First-principles data

DFT-HSE06 predicts that La2O2(SO4) (C2/c) has a theoretical bandgap energy of 6.80 eV. When it is measured, the band gap is 5.3 eV (monoclinic).

r²SCANh predicts that Pb₄La₄Ti₇O₂₄ (P4̄3m, No. 215) has a theoretical bandgap energy of 3.11 eV.

DFT-HSE06 predicts that Ba2YCoO5 (P21) has a theoretical bandgap energy of 3.35 eV.

DFT-HSE06 gives a (110) slab of VAgAl₂ (P4/mmm, No. 123) (9.7 Å slab) a theoretical bandgap energy of 0.00 eV.

DFT-HSE06 gives NiPt₃ (Pmmm, No. 47) a theoretical bandgap energy of 0.00 eV.

HSE06+D3 gives Ga₂SeS (P3m1, No. 156) a theoretical bandgap energy of 2.32 eV.

DFT-HSE06 predicts that SrFe2AsP (I4mm) has a theoretical bandgap energy of 0.09 eV.

DFT-r2SCAN gives SrCu2As2 (C2/m) a theoretical bandgap energy of 0.00 eV. In the lab, SrCu2As2 (I4/mmm) shows a band gap of 0 eV (a metal, no gap).

r²SCAN+rVV10 gives C₄H₁₆As₂N₂O₈ (P2₁/c, No. 14) a theoretical bandgap energy of 5.10 eV.

OFR2 predicts that NbW₆Al (P4/mmm, No. 123) has a theoretical bandgap energy of 0.00 eV.

DFT-HSE06 gives Ta₁₂O₂₉(PO₄) (C2, No. 5) a theoretical bandgap energy of 0.00 eV.

vdW-DF3-opt2 gives RbPdAu₃C₆N₆ (P312, No. 149) a theoretical bandgap energy of 0.00 eV.

SCAN predicts that alpha-NaFeO2-type SrHfN₂ has a theoretical bandgap energy of 0.57 eV.

DFT-HSE06 predicts that Cs₂NiSF₆ (I4/mmm, No. 139) has a theoretical bandgap energy of 4.07 eV.

DFT-r2SCAN gives Ce3Al (Pm-3m) a theoretical bandgap energy of 0.00 eV. Measurements on Ce3Al (α, Ni3Sn type, P63/mmc) find a band gap of 0 eV (a metal, no gap).

DFT-HSE06 gives DyCrB4 (Pbam) (remark: 4f levels left out) a theoretical bandgap energy of 0.00 eV.

DFT (LDA) predicts that Ni3Si (Fm-3m) (on the lattice of Fe3Si) has a theoretical bandgap energy of 0.00 eV. In the lab, unstrained Ni3Si (Pm-3m) shows a band gap of 0 eV (metallic, no gap).

HSEsol predicts that MnCo2Pb3 (Cmmm) has a theoretical bandgap energy of 0.00 eV.

N12 gives cubic perovskite AlBiO3 (Pm-3m) a theoretical bandgap energy of 1.70 eV.

WC gives Fe₂Ni₉Pb (P4/mmm, No. 123) (using the Fe₂Ni₉Ge cell parameters) a theoretical bandgap energy of 0.00 eV.

DFT-HSE06 gives Tl₂GeIBrCl₂ (I4mm, No. 107) a theoretical bandgap energy of 1.94 eV.

r²SCAN0 predicts that CdGa₂O₄ (P4̄2m, No. 111) (biaxially strained by +1.2% in the (001) plane) has a theoretical bandgap energy of 4.13 eV. Experiment gives unstrained CdGa2O4 (Fd-3m) a band gap of 3.5 eV (powder, diffuse reflectance).

DFT-r2SCAN predicts that Tl₂Sr(CO₃)₂ (R3̄m, No. 166) has a theoretical bandgap energy of 3.77 eV.

B3PW91 gives K₂AgSb (Cmcm, No. 63) (under uniaxial strain of -0.75% in the [100] direction) a theoretical bandgap energy of 2.13 eV.

DFT-HSE06 gives Tl₂GeCl₄F₂ (C2/m, No. 12) a theoretical bandgap energy of 4.13 eV.

DFT-HSE06 gives Na2ScPaS4 (P2/m) a theoretical bandgap energy of 0.00 eV.

DFT-HSE06 predicts that HfO₂ (Pbcn, No. 60) has a theoretical bandgap energy of 5.91 eV. Experimentally, HfO2 (monoclinic, P21/c) has a band gap of 5.7 eV.

DFT-HSE06 predicts that Rb₃Sr₂PuO₆ (C2/m, No. 12) has a theoretical bandgap energy of 3.10 eV.

DFT-HSE06 gives V₅RuGe₂ (P4̄m2, No. 115) a theoretical bandgap energy of 0.00 eV.

DFT-HSE06 gives Pd4Sn (P2/m) a theoretical bandgap energy of 0.00 eV.

r²SCAN+rVV10 gives Cd₂SeS (Pna2₁, No. 33) a theoretical bandgap energy of 1.34 eV.

DFT-r2SCAN gives PbIr₄S₈ (C2, No. 5) a theoretical bandgap energy of 0.10 eV.